DFT results

Calculations on C3H12GaP in #11 with HSE06 yield a calculated E_gap of 6.12 eV. Calculations on Hf2PtSe3STe2 in Cm (+1% biaxial strain in the (001) plane) with rVV10 yield a calculated E_gap of 0.21 eV. Calculations on La4RhIrTe2 in P2/m with r²SCAN+rVV10 yield a calculated E_gap of 0.00 eV. Calculations on W2SrO6 in #62 with HSE06 yield a calculated E_gap of 0.00 eV. Calculations on Er2LuC2 in R-3m with r2SCAN (remark: 4f levels left out) yield a calculated E_gap of 0.00 eV. With HSE06, we obtain for NbGd16Si7O40 in #1 a calculated E_gap of 2.45 eV. With HSE06, we obtain for BaAg2SiS4 in I-42m a calculated E_gap of 2.01 eV. Measurements on BaAg2SiS4 (I-42m) find a band gap of 2.2 eV (powder, diffuse reflectance). With DD-r²SCANH with spin-orbit coupling, we obtain for perovskite GaYO3 in #62 a calculated E_gap of 7.06 eV. Calculations on MoTi2C in #12 (on the lattice of Ti2NbC) with PBEsol yield a calculated E_gap of 0.00 eV. With HSE06, we obtain for YbSb2O4Br in #123 (remark: 4f levels left out) a calculated E_gap of 0.00 eV. Calculations on RaNi2As2O8 in #148 with HSE06 yield a calculated E_gap of 4.78 eV. Calculations on Zr2Hf3Sc in #189 with rev-vdW-DF2 yield a calculated E_gap of 0.00 eV. Calculations on Ra2ZnTeO6 in Fm-3m with HSE06 yield a calculated E_gap of 2.24 eV. With HSE06, we obtain for CdHgCs2F6 in #225 a calculated E_gap of 3.71 eV. With HSE06, we obtain for UCr2Li3Te6 in #12 a calculated E_gap of 0.00 eV. Calculations on Bi2O2Se in I4/mmm with PBE0 yield a calculated E_gap of 1.75 eV. With PBEsol+DMFT, we obtain for Ni2LaP2 in #139 (+2% biaxial strain in the (001) plane, other dimensions held) a calculated E_gap of 0.00 eV. Experimentally, unstrained Ni2LaP2 (I4/mmm) has a band gap of 0 eV (a metal, no gap). With vdW-DF2, we obtain for a (100) slab of Ag2Te2Se in #12 (3.5 Å film) a calculated E_gap of 0.00 eV. With r²SCAN+rVV10, we obtain for Ca6Sr3SiSb2N2 in #164 a calculated E_gap of 0.32 eV. With r2SCAN, we obtain for cubic Laves phase Ir2Sc a calculated E_gap of 0.00 eV. Experiment gives it a band gap of 0 eV (C15, a metal, no gap). Calculations on VMnAl2 in P4/mmm (+3% biaxial strain in the (001) plane) with OFR2 yield a calculated E_gap of 0.00 eV. Calculations on Tc3Sr4O10 in #139 with HSE06 yield a calculated E_gap of 2.83 eV. Calculations on RhV8 in #139 with HSE06 yield a calculated E_gap of 0.00 eV. Calculations on Mn2AgAu9 in P4/mmm with r2SCAN yield a calculated E_gap of 0.00 eV. Calculations on a (001) slab of GaAg6Au5 in #71 (6.0 Å film) with HSE06 yield a calculated E_gap of 0.00 eV. Calculations on CeBa2Li2Se5 in #12 with HSE06 yield a calculated E_gap of 1.76 eV. With PBEsol+SOC, we obtain for AlNaSSe in #160 a calculated E_gap of 1.57 eV. With HSE06, we obtain for Rh2FeSe4 in #2 (remark: doubtful: the cell isn't fully relaxed) a calculated E_gap of 0.80 eV. Calculations on spinel V2FeO4 with AM05 yield a calculated E_gap of 0.00 eV. Calculations on In4AgRh5 in #123 with HSE06 yield a calculated E_gap of 0.00 eV. With HSE06, we obtain for CoCd2O4 in #70 a calculated E_gap of 2.54 eV. Calculations on ordered In0.8Al0.2P in #44 with HSE06 yield a calculated E_gap of 1.79 eV. Experimentally, In0.8Al0.2P (P63mc) has a band gap of 1.8 eV (nanostructure, 300 K, broad cathodoluminescence peak assigned to the shell).